Computed values

With r²SCAN, we obtain for orthorhombic Ca<sub>5</sub>Pd<sub>2</sub>Au<sub>2</sub> intermetallic (Cmce, orthorhombic) a DOS(E<sub>F</sub>) of 0.54 per eV per atom.

With r2SCAN+rVV10 shifted to the HSE06 gap, we obtain for beta-Nb<sub>3</sub>Br<sub>8</sub> a calculated optical absorption onset relative to E<sub>g</sub> of 0.10 eV, an E<sub>onset</sub> (direct absorption, α = 10/μm) of 1.27 eV, a 589 nm absorption coefficient due to k-conserving transitions of 11 per μm and a maximum theoretical PV efficiency for a 0.5-micrometer-thick absorber (direct absorption only) of 25.6 %.

With LAK, we obtain for G-phase MnAl<sub>12</sub> (ε<sub>biax</sub> = +1.5% in the (001) plane) a density of states N(E) averaged over approximately E<sub>F</sub> ± 0.4 eV of 0.271 states/eV per atom.

With r2SCAN0, we obtain for chalcopyrite AgAlSe<sub>2</sub> (+1.6% strain along [110], no Poisson relaxation) a calculated smallest direct gap of 3.237 eV and an optical transition energy (median) of 7.546 eV. Measurements on unstrained AgAlSe2 (I-42d) find a band gap of 2.7 eV (powder, diffuse reflectance).